Computed values

hexagonal Ba<sub>5</sub>O<sub>10</sub>Ru<sub>2</sub> (P6<sub>3</sub>/mmc, hexagonal) | HSE | calculated band gap E<sub>g</sub> 2.34 eV
cubic AgAuScY (F-43m, cubic) | GGA-PBEsol | calculated band gap E<sub>g</sub> 0.00 eV
monoclinic At<sub>4</sub>LiSb (C2/m, monoclinic) | HSE | calculated band gap E<sub>g</sub> 1.37 eV
trigonal Br<sub>6</sub>SmSrTl (P-31c, trigonal) | HSE (remark: 4f levels left out) | calculated band gap E<sub>g</sub> 4.45 eV
orthorhombic N<sub>2</sub>Te<sub>3</sub>Y<sub>4</sub> (Pnnm, orthorhombic) | HSE | calculated band gap E<sub>g</sub> 0.88 eV
monoclinic Cl<sub>4</sub>GaIn<sub>2</sub>Na (P2/m, monoclinic) | SCAN | calculated band gap E<sub>g</sub> 1.62 eV
tetragonal TiZn (P4/nmm, tetragonal) | HSE | calculated band gap E<sub>g</sub> 0.00 eV
Sc4Sb2GeP (P-3m1) | BEEF-vdW | calculated band gap E<sub>g</sub> 0.00 eV
cubic Cl<sub>3</sub>FrTl (110) (Fm-3m, cubic), 15.6 Å slab | HSE | calculated band gap E<sub>g</sub> 2.26 eV
orthorhombic B<sub>2</sub>Co<sub>3</sub>Ga<sub>2</sub> (Cmmm, orthorhombic), same cell size and shape as Co<sub>3</sub>Al<sub>2</sub>B<sub>2</sub> | LDA | calculated band gap E<sub>g</sub> 0.00 eV
tetragonal Al<sub>4</sub>AuPt (P4/mmm, tetragonal) | r²SCAN | calculated band gap E<sub>g</sub> 0.00 eV
SrTa2O6 (C2/m), on the lattice of CaTa2O6 | HSE | calculated band gap E<sub>g</sub> 5.76 eV; vs experimental value: unstrained SrTa2O6 (Pnma): band gap = 4.4 eV (powder, diffuse-reflection absorption spectroscopy)
monoclinic S<sub>7</sub>SeSn<sub>3</sub>Zr (Pm, monoclinic) | GW (G0W0 from PBE) | calculated band gap E<sub>g</sub> 1.19 eV
monoclinic Cu<sub>2</sub>Ni<sub>7</sub> (C2/m, monoclinic), same cell size and shape as Pd<sub>7</sub>Cu<sub>2</sub> | HSE (remark: doubtful: the cell isn't fully relaxed) | calculated band gap E<sub>g</sub> 0.00 eV
rhombohedral Ni<sub>2</sub>PtSi<sub>4</sub> (R-3m, rhombohedral) | HSEsol | calculated band gap E<sub>g</sub> 0.00 eV
orthorhombic MoNb<sub>2</sub>Zr (Immm, orthorhombic) | r²SCAN | calculated band gap E<sub>g</sub> 0.00 eV
cubic ErMgNi<sub>4</sub> (F-43m, cubic) | GGA-PBEsol | calculated band gap E<sub>g</sub> 0.00 eV
tetragonal BaLaO<sub>6</sub>Ti<sub>2</sub> (P4/mmm, tetragonal), 5 GPa | PBEsol+DMFT | calculated band gap E<sub>g</sub> 0.00 eV
rhombohedral Co<sub>2</sub>Fe<sub>6</sub>Mn (R-3, rhombohedral) | vdW-DF2 | calculated band gap E<sub>g</sub> 0.00 eV
cotunnite-type PbBr2 (Pnma) | HSE | calculated band gap E<sub>g</sub> 4.09 eV; vs experimental value: optical gap = 3.97 eV (8 K, polarized reflectance)
orthorhombic Ba<sub>6</sub>S<sub>4</sub>Te (Cmcm, orthorhombic) | HSE | calculated band gap E<sub>g</sub> 0.00 eV
delafossite CuLaO<sub>2</sub> | r2SCAN+rVV10 | calculated band gap E<sub>g</sub> 2.69 eV
rhombohedral Cd<sub>3</sub>O<sub>6</sub>U (R-3, rhombohedral) | HSE | calculated band gap E<sub>g</sub> 3.64 eV
monoclinic As<sub>3</sub>Ca<sub>2</sub>Cd<sub>2</sub> (C2/m, monoclinic) | HSE | calculated band gap E<sub>g</sub> 0.91 eV
monoclinic MgAl(HPO<sub>4</sub>)(PO<sub>4</sub>)·2H<sub>2</sub>O (P2<sub>1</sub>, monoclinic) | r²SCAN | calculated band gap E<sub>g</sub> 6.02 eV
monoclinic Ca<sub>6</sub>Se<sub>5</sub>Te (C2/m, monoclinic) | r2SCAN+rVV10 | calculated band gap E<sub>g</sub> 2.27 eV
CeSCl (Pbca) | HSE | calculated band gap E<sub>g</sub> 3.10 eV
monoclinic ordered TlTe<sub>0.5</sub>Se<sub>1.5</sub> (C2/c, monoclinic) | r2SCAN+rVV10 | calculated band gap E<sub>g</sub> 0.00 eV
AgAu5In4Sb4 (P-1), +0.5% biaxial strain in the (100) plane | vdW-DF | calculated band gap E<sub>g</sub> 0.00 eV
triclinic S<sub>12</sub>Ti<sub>7</sub> (P-1, triclinic) | HSE | calculated band gap E<sub>g</sub> 0.00 eV
tetragonal Al<sub>2</sub>Au<sub>2</sub>Ba (P4/nmm, tetragonal) | r²SCAN | calculated band gap E<sub>g</sub> 0.00 eV
tetragonal ordered Hg<sub>0.25</sub>Cd<sub>0.25</sub>Zn<sub>0.5</sub>Te (I-42m, tetragonal) | r2SCAN+rVV10 | calculated band gap E<sub>g</sub> 0.95 eV